Computed values

* La2 O1 in P4/mmm, no. 123: r²SCAN plasma frequency ω_p 5.3 eV, ⟨v_F²⟩^(1/2) 0.49 ×10⁶ m/s, D(E_F) including both spins 1.03 per eV per atom, electron-phonon coupling strength 1.45, electron–phonon transport coupling constant λ_tr 1.44, phonon energy at 50% of the integrated transport EPC strength λ_tr 9.5 meV
* beta-silicon nitride, aluminum-silicon pair (Al_Si–Si_N): r²SCAN (+2/0) thermodynamic transition level above the valence band edge 1.20 eV, (0/−2) thermodynamic transition level above the valence band edge 3.04 eV
* chalcopyrite AgInSe2 in I-42d, +2.4% uniaxial strain along [001]: B1WC computed electronic band gap 0.87 eV [expt.: unstrained AgInSe2 (I-42d): band gap = 1.2 eV (powder, optical band gap)]
* Cr1 O2 Sn1 in P63/mmc, no. 194: DFT-LDA average volume per atom 12.8 Å3/atom
* RbMnF4·H2O in C2/c: r2SCAN+U lattice vibrational free energy at 50 K 108 meV per atom, lattice vibrational free energy at 100 K 105 meV per atom, lattice vibrational free energy at 200 K 92 meV per atom, lattice vibrational free energy at 298 K 72 meV per atom, lattice vibrational free energy at 600 K -26 meV per atom, lattice vibrational free energy at 1000 K -206 meV per atom
* Pt1 Rh1 W2 in P4/mmm, no. 123: r²SCAN average volume per atom 14.9 Å3/atom
* Ba3In(BO3)3 in R-3: GW (G₀W₀@r2SCAN) computed minimum direct band gap 6.57 eV, quasiparticle weight at the valence band maximum 0.78, Z_CBM 0.85, computed band-gap energy (incl. SOC) 6.39 eV, computed direct band gap with SOC 6.57 eV
* TaFeIr2 in P4/mmm: r²SCAN formation energy per atom -0.52 eV/atom
* PaBr4 in I41/amd: r2SCAN+rVV10 E_above_hull 0.0 meV per atom, cohesion energy 4.24 eV/atom, mass density 5.86 g/cc, ΔE_f with SOC -1.678 eV/atom [expt.: density = 5.9 g/cm³ (298 K), formation enthalpy = -826 kJ/mol, or -1.71 eV/atom (298 K)]
* Ba2 O9 P2 Te1(011) surface in P-1, no. 2, O-terminated, with O and Te beneath: r²SCAN occupied surface-state energy referenced to the valence band top 0.16 eV, unoccupied surface-state depth (E_c − E_ss) 0.21 eV, scalar surface stress ½ Tr f (positive if tensile) 0.3 N/m
* Ca1 In1 Ni1 in C2/m, no. 12: r²SCAN partial DOS of Ca 3d states at E_F per eV and Ca atom 0.24, partial DOS of Ni 3d states at E_F per eV and Ni atom 0.59, partial DOS of In 5s states at E_F per eV and In atom 0.052, partial DOS of In 5p states at E_F per eV and In atom 0.43
* Au5 Sn1 Y6 in Cmmm, no. 65: r²SCAN CIELAB lightness L* 73, CIE a* -1, b* (CIELAB color) 4, C*_ab 4
* B-niobium pentoxide, fluorine substitutional on oxygen (F_O), Wyckoff position 8f (0.11, 0.45, 0.97): DD-RSH-CAM (remark: further charges may be stable) free-to-bound emission linewidth at 300 K (hole capture in charge state 0) 0.72 eV
* Na2Sm2Ti3O10 in I4/mmm: r²SCAN inverse volume compressibility 135 GPa
* Sc2HfIr3Ge3 in Amm2: r²SCAN (remark: metallic, and in good metals electrons carry most of the heat) B/G ratio 1.95, longitudinal sound velocity 5.14 km/s, transverse wave speed c_T 2.84 km/s, Debye-averaged speed of sound 3.16 km/s, θ_Debye 371 K, κ_L,min 0.93 W m⁻¹ K⁻¹
* tetragonal TaO2(100)/SnSe(111) (Cmcm) interface: r2SCAN+rVV10 (remark: this method failed a lab check: work of separation) work of interfacial separation 0.574 J/m²
* Ni1 S4 Ta1 V1 in Imma, no. 74: r2SCAN + spin-orbit coupling μ_orb of Ni (spins ∥ b) 0.072 μ_B, μ_orb of V (spins ∥ b) -0.009 μ_B, m_orb(Ni) for M ∥ a 0.044 μ_B, m_orb(Ta) for M ∥ a -0.017 μ_B, m_orb(V) for M ∥ a -0.016 μ_B
* In3 Mg8 Ni2 in Cmmm, no. 65: r²SCAN ρλ along the worst axis 27.2 ×10⁻¹⁶ Ω m²
* moncheite (platinum ditelluride): HSE computed electronic band gap 0.00 eV [expt.: PtTe2 (layered 1T, P-3m1): band gap = 0.5 eV (monolayer, scanning tunneling spectroscopy)]
* zinc blende gallium antimonide: r2SCAN+D3(BJ) computed minimum direct energy gap 0.505 eV [expt.: band gap = 0.72 eV (sphalerite)]
* Ba2 Cl2 P1 Tl1(11-20) surface in P-6m2, no. 187, 8.9 Å thick film: r²SCAN computed minimum direct energy gap 0.698 eV
* Ga1 Pt2 Sr1 Ti1 in I-4m2, no. 119, biaxially strained by -1% in the (001) plane: HISS average volume per atom 19.8 Å3/atom
* Hf1 Mo1 Nb2(110) surface in F-43m, no. 216: r²SCAN surface energy σ 2.15 J/m²
* C11H8Cl2CuN2O in P-1: r2SCAN+rVV10 valence-band effective DOS at 300 K 4.4e+20 cm^-3, E(VB) − E(VB−1) in the spin channel of the valence-band maximum 0.00 eV, magnitude of the VBM offset between spin channels 0.09 eV
* Ag3 Zr2 in I4/mmm, no. 139, scandium substitutional on zirconium (Sc_Zr), 1 of 10 replaced: r2SCAN+D3(BJ) density of states within about 0.4 eV of the Fermi energy 0.443 states/eV per atom
* Cl2 Nb1 S4 Tl5 in Amm2, no. 38: r2SCAN+rVV10 effective mass of electrons along the crystallographic c axis 0.97 m0, m_e* along b 1.0 m0, effective electron mass in the a direction 15 m0
* Ru1 Sc1 Sn1 in I4/mmm, no. 139: r²SCAN compression modulus 93 GPa
* Bi2 S1 Te2 in P21/m, no. 11: r2SCAN+rVV10 CBM effective mass 0.14 m0
* Ru(0001) on Al2O3(100) (β-gallia structure): r2SCAN+rVV10 interlayer distance at the interface 2.43 Å
* Mo2 Ni1 in I4/mcm, no. 140, biaxially strained by -0.8% in the (001) plane: r²SCAN density of states within about 0.2 eV of the Fermi energy 0.999 states/eV per atom, E(ε) − E(0) 2.597 meV per atom, average in-plane normal stress (+ tensile, − compressive) -3.587 GPa
* infinite-layer CaCuO2: r²SCAN T_MF 372 K, θ_CW -342 K, magnon bandwidth 567 meV, highest magnon speed 150 km/s, velocity of the slowest spin waves 34 km/s
* Cs1 Ge9 K3 in I4mm, no. 107: r2SCAN, harmonic min. optical phonon freq. at Γ (DFT-r2SCAN, neg. if imag.) 22 cm⁻¹, ω_max(Γ) (r2SCAN, no LO-TO splitting) 241 cm⁻¹, lowest wavenumber of the cell-doubling phonons calculated with r2SCAN (negative if imaginary) -31 cm⁻¹, frequency of the leading phonon instability in r²SCAN (negative, 0 if no mode is unstable) -31 cm⁻¹, max. phonon freq. (r2SCAN) 243 cm⁻¹